Compound & Symmetry & System & Functional & Atomic volume [Å³/atom] & lab value \\
\hline
AgNO$_3$ & No. 167 & - & DFT (r2SCAN) & 13.0 & AgNO3 (Pbca): volume = 12.97 Å³/atom (diffraction) \\
Ru$_2$P & No. 225 & - & DFT (PBEsol) & 13.8 & Ru2P (Pnma): volume = 13.09 Å³/atom (diffraction) \\
Heusler Ni$_2$ZnGe & - & - & DFT (r2SCAN) & 11.8 & - \\
Li$_6$BaZn$_2$ & No. 164 & - & DFT (r2SCAN) & 22.6 & - \\
α-quartz SiO$_2$ & No. 152 & under 4 GPa & LAK & 11.6 & SiO2 (P3221) at ambient pressure: volume = 12.54 Å³/atom (diffraction) \\
alpha-Sn & - & -0.8% (110) biaxial strain & DFT (PBEsol) & 34.7 & unstrained Sn (Fd-3m): volume = 34.19 Å³/atom (diffraction) \\
Ni$_7$Ga$_9$ & No. 162 & - & DFT (PBE) & 13.5 & - \\
CuTa(BO3)2 & P-1 & - & hybrid DFT (HSE06) & 11.4 & - \\
CaIn$_2$Te$_4$ & No. 66 & - & r2SCAN+rVV10 & 33.9 & - \\
Tl$_2$SrS$_2$ & No. 166 & - & optB86b-vdW & 29.3 & - \\
LiBi$_2$SbO$_6$ & No. 146 & - & r2SCANh & 13.2 & - \\
cristobalite-like BPO$_4$ & - & +1.5% (001) biaxial strain & PET-OMat-S (machine-learned potential) & 11.2 & unstrained BPO4 (I-4): volume = 10.38 Å³/atom (diffraction) \\
U$_2$O$_5$ & No. 65 & - & r2SCAN+rVV10 & 17.9 & U2O5 (Pnma): volume = 16.04 Å³/atom (diffraction) \\
villiaumite (NaF) & - & under 3 GPa & DFT (LDA) & 10.7 & NaF (Fm-3m) at ambient pressure: volume = 12.49 Å³/atom (341 K, diffraction) \\
Ca3CoMn6O16 & Cm & - & DFT (r2SCAN) & 11.1 & - \\
B2NP & P-4m2 & - & DFT (PBEsol) & 8.6 & - \\